Calculated properties

Formula & Symmetry & Case & observed & Functional & Result \\
\hline
rhombohedral KRhF6 & R-3m, No. 166 & - & - & HSE & calculated band gap 1.90 eV \\
monoclinic C9H6O4 & P2_1/c, No. 14 & - & - & r²SCAN+rVV10 & energy above hull 270 meV/atom; cohesive energy 5.33 eV/atom; density 1.71 g/cm³ \\
monoclinic ZnSnGe2O6 & C2/c, No. 15 & - & - & r²SCAN & vibrational free energy (50 K) 66 meV/atom; vibrational free energy (100 K) 63 meV/atom; vibrational free energy (200 K) 51 meV/atom; vibrational free energy (298 K) 31 meV/atom; vibrational free energy (600 K) -66 meV/atom; vibrational free energy (1000 K) -250 meV/atom \\
trigonal BiAlTeO6 & P312, No. 149 & - & - & r²SCAN & gap slope with pressure 9.3 meV/GPa; calculated gap slope with log volume -1.41 eV; calculated least direct gap slope with log volume -1.18 eV; hydrostatic bulk modulus 152 GPa \\
P-3m1 Ba3MgNb2O9(10-12) on Amm2 KNbO3(010), fit 2 & - & - & - & r²SCAN+rVV10 & work of separation 1.32 J/m²; shortest distance across 2.09 Å; interface dipole -0.427 eV \\
AlNb3O6 & R3m & - & - & r²SCAN & volume 11.9 Å³ per atom \\
orthorhombic Sn2CN4 & Aea2, No. 41 & +2.4% uniaxial deformation along [001] & - & r²SCAN & static permittivity 11.1 \\
Janus SnSeS & P3m1, No. 156 & - & SnSeS (alloy, P-3m1): band gap 1.59 eV (nanostructure, diffuse reflectance) & r²SCAN + spin-orbit coupling & r2SCAN gap with the coupling 1.10 eV \\